Task: estimate the a test of r2SCAN+U's magnetic order (no splitting calculated) result for vanadium trifluoride (Cmcm).
Answer: average altermagnetic splitting ⟨ΔE⟩ from HSE06 0.000 eV

Task: estimate the HSE result for BaAg<sub>2</sub>S<sub>2</sub> (P-3m1).
Answer: HSE06 bulk modulus 52 GPa, HSE06 shear modulus G 23 GPa and elastic modulus E at the HSE06 level 61 GPa

Q: What does r²SCAN give for Ge<sub>2</sub>SiC (P-4m2) (under biaxial strain of +1.5% in the (001) plane)?
A: The strain component in the direction normal to (001) is -0.922 %.

Q: What does r²SCAN give for NaAg<sub>2</sub>TaO<sub>4</sub> (P2/c)?
A: The G is 26.9 GPa and the modulus of elasticity in tension is 72 GPa.

Task: estimate the r2SCAN+rVV10 result for TaMoTe4 (Pm).
Answer: density 8.34 g cm⁻³, energy relative to competing phases 22 meV per atom, cohesive energy 4.40 eV per atom and electronic density of states at the Fermi level N(E<sub>F</sub>) 0.50 per eV per atom

Task: estimate the r²SCAN result for Ba<sub>2</sub>AsI (R-3m).
Answer: electronic part of the relative permittivity at the r²SCAN level 5.51

Task: estimate the PBEsol with the coupling to phonons result for Ba<sub>2</sub>AgS<sub>2</sub>Br<sub>2</sub> (I4/mmm).
Answer: electronic specific heat coefficient γ 2.03 mJ/(mol K²)

Task: estimate the r²SCAN result for MgBeB<sub>2</sub>O<sub>5</sub> (P2<sub>1</sub>/c) (temperature: 300).
Answer: isotopically pure average lattice thermal conductivity at 300 K (r2SCAN, BTE) 9.41 W m-1 K-1, four-phonon scattering rate of heat-carrying phonons normalized to their total rate at 300 K (Boltzmann equation, r2SCAN functional) 9 % and Λ<sub>50</sub> at 300 K (phonon BTE, r2SCAN) 33.6 nm

Task: estimate the GGA-PBE result for AlB2-type NbB2 (P6/mmm) (at 2 GPa).
Answer: near-Fermi-level density of states (DOS, window half-width ≈ 0.2 eV) 0.349 states/eV per atom and average Fermi velocity 8.095 10⁵ m/s

Task: estimate the an independent-particle absorption spectrum (r2SCAN, shifted to HSE06's gap) result for LiBaAsP<sub>6</sub> (P2<sub>1</sub>/m) (gap: HSE06, wavelength: 589, thickness: 500).
Answer: theoretical offset of the absorption edge above E<sub>g</sub> 0.21 eV, polarization-dependent absorption edge shift 0.09 eV, absorption coefficient at 589 nm 0.00 per μm, theoretical maximum solar cell efficiency for a film 500 nm thick 12.9 %, index of refraction n for 589 nm light 3.13 and Δn(589 nm) 0.171

Q: What does r2SCAN, an upper bound give for SiO<sub>2</sub>N (R3)?
A: The ferroelectric double-well depth is 1.7 meV per atom and the energy barrier for polarization reversal is 1.7 meV per atom.

Task: estimate the r²SCAN result for GdAlSi (I4<sub>1</sub>md).
Answer: G 62.2 GPa and modulus of elasticity in tension 152 GPa

Task: estimate the HSE result for a sheet of Sb2Se2Te (two layers, parallel, Se over Se).
Answer: ionization potential 5.64 eV

Task: estimate the LDA (VWN) result for CaZn2P2 (P-3m1) (-3% uniaxial strain along [0001], other dimensions held).
Answer: m<sub>h</sub>* (harmonic average over directions) 0.232 m_0

Task: estimate the GGA-PBEsol result for cadmium(II) telluride (-2% strain applied along the [111] axis) (remark: without LO-TO splitting).
Answer: maximum zone-center phonon frequency (no LO-TO splitting) 145 cm-1
When unstrained CdTe (F-43m) is measured, the highest zone-centre phonon is 141 cm⁻¹ (Raman scattering).

Q: What does PET-OMat-S (machine-learned potential) give for PbZnS<sub>2</sub> (P-4m2)?
A: The lowest zone-center optical phonon frequency (negative if imaginary) is 57.36 cm-1.